DFT results

With DFT (PBEsol), we obtain for calcium rhodium germanide (CaRh3Ge2) in P6/mmm a volume of 17 Å³/atom. With r2SCAN meta-GGA, we obtain for Mg3PdAg2 intermetallic in P-3m1 a volume of 17 Å³/atom. When Ag3AuSe2 (I4132) is measured, the volume is 20.52 Å³/atom (diffraction). Calculations on silver gold selenide (Ag3AuSe2) in R-3m with HSE06 hybrid DFT yield a volume of 30 Å³/atom. Measurements on unstrained NbNi3 (Pmmn) find a volume of 12.32 Å³/atom (diffraction). Calculations on D0a NbNi3 ((010)-plane biaxial strain: +0.8%) with r2SCAN meta-GGA yield a volume of 12 Å³/atom. With HSE06 hybrid DFT, we obtain for PdCu5 intermetallic in P-62m a volume of 13 Å³/atom. With r²SCAN+rVV10, we obtain for K3Na3SnI8 in R-3m a volume of 40 Å³/atom. With DFT (PBEsol), we obtain for ZrNbAs in I4/mmm a volume of 18 Å³/atom. With r2SCAN meta-GGA, we obtain for Y3MgSn2 intermetallic in Pmn21 a volume of 28 Å³/atom. With r²SCAN+rVV10, we obtain for PaSbS4 in C2/m a volume of 26 Å³/atom. Calculations on Ca4Se3Te in R-3m with r2SCAN meta-GGA yield a volume of 28 Å³/atom. With r2SCAN meta-GGA, we obtain for magnesium titanium gallium nitride (MgTi4GaN2) in P-6m2 a volume of 14 Å³/atom. With r2SCAN meta-GGA, we obtain for Pt7Ag in Fm-3m a volume of 15 Å³/atom.